CsAgCl2 (P4/nmm)
functional: r²SCAN
V/N: 32 Å3/atom
measured: CsAgCl2 (Cmcm): volume 29.84 Å³/atom (diffraction)

InGaS3 (#156)
functional: r2SCAN+rVV10
crystallographic density D_x: 4.25 g/cm^3
formation energy ΔE_cp relative to the most competing phases: 22 meV atom⁻¹
cohesive energy of the solid: 3.76 eV atom⁻¹